Computed values

formula & space group & case & method & remark & result & experimental value \\
\hline
C$_6$H$_5$IN$_2$ & P$\bar{1}$, #2 & - & DFT (LDA) & doubtful & electron effective mass 5.67 m_e & - \\
IrFe$_7$ & Im$\bar{3}$m, #229 & - & DFT (r2SCAN) & - & states at the Fermi level per eV per atom of its element (Fe 3d) 0.70; states at the Fermi level per eV per atom of its element (Ir 5d) 0.32 & - \\
Rb4Mg3H10 & Cmce & - & DFT (r2SCAN) & - & rms displacement at 298 K (H, a) 0.181 Å; rms displacement at 298 K (H, b) 0.178 Å; rms displacement at 298 K (H, c) 0.189 Å & - \\
AgLiS & Fddd, #70 & - & DFT (r2SCAN) & - & electrons per atom (filled shells, Ag 4d) 9.8; band centre from the valence band top (filled shells, Ag 4d) -3.56 eV; electrons per atom (filled shells, S 3p) 5.2; band centre from the valence band top (filled shells, S 3p) -2.52 eV & - \\
TiDyO$_3$Cl & C2/m, #12 & - & hybrid DFT (HSE06) & without LO-TO splitting & highest zone-center phonon 779 cm-1 & - \\
Al$_3$PtSr & I4mm, #107 & - & PET-OMAD-S (machine-learned potential) & - & shear modulus (Hill average) 32.45 GPa; Young's modulus (Hill average) 84.83 GPa; elastic constant C11 105.1 GPa; elastic constant C12 42.90 GPa; elastic constant C13 63.19 GPa; elastic constant C33 120.5 GPa & - \\
BaTeO$_3$ & P2$_1$/c, #14 & - & DFT (r2SCAN) & - & strongest infrared line 690 cm-1; strongest infrared line's intensity 654 km/mol; total infrared intensity 2500 km/mol; highest polar longitudinal frequency 789 cm-1 & - \\
KSi$_2$P$_3$ & C2/c, #15 & (11$\bar{1}$) face, Si termination above 2 P and 2 P, from the bulk band edges & DFT (r2SCAN) & - & surface electron affinity 3.8 eV & - \\
HgSbTeO$_6$ & P312, #149 & - & r2SCAN+rVV10 & - & magnetic moment 0.0 μB/atom & - \\
Ga$_2$In$_6$Sr$_3$BaGe$_{15}$ & R3, #146 & - & DFT (r2SCAN) & - & formation energy -0.3 eV/atom & - \\
ordered Ba₀.₅Sr₀.₅SeO₃ & R-3, rhombohedral & uniaxial strain ∥ [1-100]: +1% & DFT-PBEsol & - & lowest optical phonon at the zone centre (negative if imaginary) 75.23 cm⁻¹; mean electronic relative permittivity 3.305; long-wavelength refractive index (mean over directions) 1.818 & - \\
PdPtHf$_4$ & P4/mmm, #123 & biaxial ε$_∥$ = +1.5%, (001) plane & PBEsol+DMFT & - & largest lasting moment of a d shell in the paramagnet 0.019 μB; largest instantaneous moment of a d shell 0.809 μB; mass enhancement of the quasiparticles 1.004 & - \\
N-terminated diamond (111)/Pt interface & - & - & DFT (r2SCAN) & - & interface energy 4.78 J/m² & - \\
RhBr$_3$ & C2/m, #12 & - & r2SCAN+rVV10 & - & electron mass (at 10° from [101]) 0.78 m_e; electron mass (along b) 1.9 m_e; electron mass (at 10° from [10−1]) 3.1 m_e & - \\
VAlCsF$_6$ & Imma, #74 & - & r2SCAN+U & - & formation energy -3.5 eV/atom & - \\
Sc$_2$Sr$_2$Si$_2$O & I4/mmm, #139 & - & DFT (r2SCAN) & - & states at the Fermi level 0.042 per eV per atom & - \\
VEuKSe$_4$ & P2$_1$/m, #11 & - & r2SCAN+rVV10 & - & volume 28 Å³/atom & - \\
InAu$_2$Mg & Pm, #6 & - & DFT (r2SCAN) & - & width of hyperbolic range 0.00 eV; mean interband ε2 from 800 to 2500 nm 41 & - \\
TiU$_3$Tl$_2$O$_{12}$ & R$\bar{3}$m, #166 & - & DFT (r2SCAN) & - & energy above hull 62 meV/atom; cohesive energy 6.14 eV/atom; density 7.07 g/cm³; formation energy with spin-orbit coupling -2.870 eV/atom & - \\
Ga$_2$InP$_2$Sb & Imm2, #44 & (100) face, 8.1 Å thick & hybrid DFT (HSE06) & - & surface ionization energy 5.1 eV & - \\
GaCoMn & I4mm, #107 & - & DFT (r2SCAN) & - & volume 13 Å³/atom & - \\
IrFePb$_2$O$_8$ & Cmmm, #65 & - & hybrid DFT (HSE06) & - & calculated band gap 1.2 eV & - \\
NbBaP$_2$O$_8$ & P$\bar{3}$m1, #164 & silicon incorporated on the phosphorus sublattice, 25% Si-doped & DFT (r2SCAN) & - & density of states within about 0.4 eV of the Fermi level 0.296 states/eV per atom & - \\
PdCs$_2$I$_2$Br$_2$ & Pmm2, #25 & - & hybrid DFT (HSE06) & - & calculated least direct gap 2.40 eV; calculated band gap with spin-orbit coupling 1.98 eV; calculated least direct gap with spin-orbit coupling 2.24 eV & - \\
W$_2$AmCuO$_8$ & P$\bar{1}$, #2 & - & DFT (r2SCAN) & - & mean Bader charge (Cu) 0.84 e; mean Bader charge (Am) 2.24 e; mean Bader charge (W) 3.04 e; mean Bader charge (O) -1.15 e & - \\
Al$_2$Y$_4$P & C2/m, #12 & - & DFT (r2SCAN) & - & mean Bader charge (Y) 1.47 e; mean Bader charge (Al) -1.85 e; mean Bader charge (P) -2.19 e & - \\
Zn3Co & I4/mmm & - & AM05 & doubtful: it includes the strain energy of another functional's geometry & formation energy -0.1 eV/atom & - \\
CuCdCl$_4$·4H$_2$O & P$\bar{1}$, #2 & - & r2SCAN+rVV10 shifted to the HSE06 gap & - & refractive index at long wavelengths 1.69; electronic permittivity 2.87; refractive index at 589 nm 1.72; birefringence at long wavelengths 0.124; birefringence at 589 nm 0.142; Abbe number 38 & - \\
VCsN$_2$ & Fd$\bar{3}$m, #227 & at 300 kelvin & DFT (r2SCAN) & - & cubic forces at classical thermal displacements percent of harmonic 15; four phonon percent of heat carrying phonons scattering 17; tunnelling percent of conductivity 15 & - \\
starovaite (V$_3$Cu$_5$KO$_{13}$) & - & - & DFT (r2SCAN) & - & volume 12 Å³/atom & volume 12.09 Å³/atom (diffraction) \\
MoMgTeO$_6$ & P2$_1$2$_1$2, #18 & fluorine incorporated on the oxygen sublattice, Wyckoff site 4c, atomic coordinates 0.22, 0.67, 0.11 & r2SCAN+rVV10 with HSE06 band edges & - & transition level above valence band (+1/0) 3.27 eV; transition level below conduction band (+1/0) 0.92 eV; transition level above valence band (0/-1) 3.49 eV; transition level below conduction band (0/-1) 0.70 eV & - \\
AlGaIn₆N₈ & Cm, monoclinic & - & vdW-DF3-opt2 & - & calculated gap between filled and empty levels 0.154 eV & - \\